Simulation summary

r2SCAN with HSE06 band edges predicts that lithium at an interstitial site in moganite (SiO$_2$) in C2/c (remark: further charges may be stable) has an unpaired electron count at charge +1 of 0.00 and an unpaired electron count at charge 0 of 1.
r²SCAN gives Sr$_4$WSnO$_8$ in P4/mmm a N(E) within ~0.4 eV of E$_F$ of 0.186 states/eV per atom.
HSE gives a substitutionally disordered alloy of ZnSi$_{0.75}$Ge$_{0.25}$N$_2$ in Pna2$_1$ a computed band-gap energy of 4.57 eV.
r2SCAN+rVV10 gives RbTlSiTeSe$_2$ in C2/m an atomic volume of 33.0 A^3/atom.
r²SCAN gives SrPd$_2$Zn$_2$ in I4/mmm a ρ × λ (worst axis) of 24.0 ×10⁻¹⁶ Ω m².
r2SCAN+rVV10 with HSE06 band edges gives nitrogen at the oxygen position in Ba$_3$Sb$_2$O in Pbam (remark: further charges may be stable) a ZPL (e⁻ capture at q = 0) of 0.53 eV, a Franck–Condon shift for electron capture at charge 0 of 0.35 eV, a ⟨ħω⟩ (e⁻ capture, initial q = 0) of 25 meV and a configuration-coordinate crossing-point barrier for electron capture by the 0 charge state of 0.02 eV.
r²SCAN gives Sr6Cr2RuO12 in C2/m an enthalpy of formation of -2.69 eV per atom.
r²SCAN gives BaCe$_2$NiS$_5$ in I4/mcm an average atomic basin volume of barium from Bader analysis of 26.1 Å^3, an average atomic basin volume of cerium from Bader analysis of 19.2 Å^3, an average atomic basin volume of nickel from Bader analysis of 12.6 Å^3 and an average atomic basin volume of sulfur from Bader analysis of 26.3 Å^3.
r2SCAN shifted to the HSE06 gap gives AgPS3 in C2/m a b-axis refractive index at 589 nm of 2.41, a n$_c$(589 nm) of 2.56 and a refractive index along a* (λ = 589 nm) of 2.70.
r²SCAN gives the (101) SrRu$_2$Zn$_2$B surface in P4/mmm (RuB termination above Zn) a WF of 4.40 eV.
PET-MAD-S 1.6+D3(BJ) (machine-learned potential) predicts that IrTeF in P3m1 has an atomic volume of 18.6 A^3/atom.
HSE gives La$_2$O$_2$(O$_2$) in Amm2 a high-frequency dielectric constant of 3.82, an index of refraction of 1.95, a birefringence Δn of 0.121, a below-gap reflectance of 0.104 and an electronic polarizability of 10.7 Å³ per formula unit.
r2SCAN+rVV10 gives C$_{26}$H$_{24}$Cd$_2$N$_6$O$_{14}$ in P$\bar{1}$ a m*$_e$ (∥ layers) of 33 m_0, an electron effective mass m$_n$* (density of states) of 11 m_0, a N$_C$ (300 K) of 8.8e+20 cm⁻³, a CB1–CB2 separation of 0.10 eV, a hole mass of 26 m_0 and an in-plane hole effective mass of 38 m_0.
r²SCAN predicts that rock-salt RbF in Fm-3m has a conduction-band Fröhlich electron–phonon coupling constant of 4.53, an e⁻ polaron binding energy of 164 meV, a polaronic electron mass of 1.5 m_0, a Fröhlich coupling constant α for holes of 14.0 and a mean longitudinal optical phonon energy of 34 meV.
r2SCAN+rVV10 gives Ta$_{0.66}$Bi$_{0.14}$La$_{0.12}$Zr$_{0.08}$O$_{2.2}$ glass (remark: a learned potential made the glass; this method failed its lab check; its conductivities tend to be low) an Allen–Feldman κ at 100 K of 0.353 W/(m K), an Allen–Feldman κ at 150 K of 0.474 W/(m K), an Allen–Feldman κ at 200 K of 0.561 W/(m K), an Allen–Feldman κ at 250 K of 0.625 W/(m K), an Allen–Feldman κ at 400 K of 0.732 W/(m K) and an Allen–Feldman κ at 500 K of 0.766 W/(m K).
GGA-PBEsol gives Zr$_3$Co$_3$Zn$_2$Hg in Amm2 (ordered Pm structure with 50% unlike-atom pairs) an atomic volume of 15.5 A^3/atom.
r2SCAN+rVV10 shifted to the HSE06 gap gives BaGa$_2$GeS$_6$ in C2/c a b-axis refractive index at 589 nm of 2.30, a n at 589 nm along the indicatrix axis 40° from the crystallographic c axis of 2.34 and a refractive index at 589 nm for light polarized at 17° to a of 2.37.
r2SCAN+rVV10 gives TlAuS2 in P4/mbm a ρ × λ (worst axis) of 612 ×10⁻¹⁶ Ω m².
PET-MAD-S 1.6 (machine-learned potential) predicts that scheelite-type LuVO$_4$ in I4$_1$/a has an atomic volume of 11.3 A^3/atom. In the lab, LuVO4 (I41/amd) shows a volume of 12.80 Å³/atom (298 K, diffraction).
r2SCAN+rVV10 and r2SCAN predicts that HgCd3Te4 in P-43m has a phonon frequency ω of the mode with the highest Raman intensity of 129 1/cm, a strongest Raman peak area as % of total spectral area of 58, a Raman scattering efficiency of the most intense mode of 600 ×10⁻⁹ per cm per sr, a Raman efficiency summed over all modes of 1000 ×10⁻⁹ per cm per sr and a mean optical dielectric constant of 8.77.
GGA-PBEsol gives MgBe$_2$As$_2$ in P$\bar{3}$m1 a bulk modulus B of 81 GPa.
r²SCAN predicts that Ca$_3$PdZn in P2$_1$/m has a N_3d(E$_F$) of Ca in states/(eV·Ca atom) of 0.52, a N_4d(E$_F$) of Pd in states/(eV·Pd atom) of 0.072 and a N_3d(E$_F$) of Zn in states/(eV·Zn atom) of 0.008.
PBEsol+DMFT gives AlNb$_2$C$_2$ in Immm a long-time d-shell moment in the paramagnet (maximum over sites) of 0.096 μB, a max. instantaneous d moment of 1.690 μB and a QP mass enhancement of 1.077.
r²SCAN gives La2Pd3GaAs4 in P-4m2 an unscreened free-carrier plasma energy ħω_p of 3.46 eV, a minimum Drude plasma frequency over polarization directions of 2.12 eV, a lowest plasmon energy ħω_pl of 14.42 eV, a solar absorptance α$_s$ (opaque) of 45 %, a T$_{lum}$ (film thickness 10 nm) of 26 % and a spectral width of the indefinite-permittivity range of 0.00 eV.
PBEsol+DMFT gives MgVBr$_6$ in R$\bar{3}$ ((0001) biaxial strain, ε = +3%) a long-time d-shell moment in the paramagnet (maximum over sites) of 1.217 μB, a max. instantaneous d moment of 1.884 μB and a QP mass enhancement of 2.397.
r²SCAN gives Ca$_3$Ga$_2$Ge$_4$O$_{14}$ in C2 a computed E$_g$^dir of 3.96 eV.
r2SCAN shifted to the HSE06 gap gives KMnVS$_3$ in Cmcm a computed onset energy in excess of the band gap E$_g$ of 0.00 eV, a direct-transition absorption onset at α = 10 × 10⁴ cm⁻¹ of 1.27 eV and a theoretical maximum power conversion efficiency of a 0.5 μm thick solar cell from direct absorption of 32.9 %.
GGA-PBEsol gives Mn4Cu3Al in Immm a ρ of 8.100 g/cm^3, a mean nearest-neighbour (NN) spacing of 2.340 angstrom, an a of 3.948 angstrom, a unit-cell parameter b of 4.000 angstrom, a lattice parameter c of 11.36 angstrom and an average Cu-site bond length (14 nearest neighbors) of 2.606 angstrom.
HSE predicts that oxygen at the selenium position in alpha-GeSe in Pnma (sublattice concentration 1/16) has a computed widest band gap in the vicinity of the Fermi level of 1.521 eV and a computed HOMO-LUMO gap of 1.521 eV. Experimentally, undoped GeSe (orthorhombic, Pnma) has a band gap of 1.1 eV (indirect).
vdW-DF-cx predicts that AgTeF$_6$ in Fm$\bar{3}$m ((111) biaxial strain, ε = +2.4%) has a computed band-gap energy of 0.00 eV.
r²SCAN gives Ca$_2$Pd$_2$Ge in Fdd2 a C$_{11}$ of 98.4 GPa, a C$_{12}$ of 55.5 GPa, a C$_{13}$ of 47.2 GPa, a C$_{22}$ of 91.8 GPa, a C$_{23}$ of 48.2 GPa and a C$_{33}$ of 97.7 GPa.
r2SCAN+rVV10 predicts that Bi6S12U in #148 has an enthalpy of formation of -0.55 eV per atom.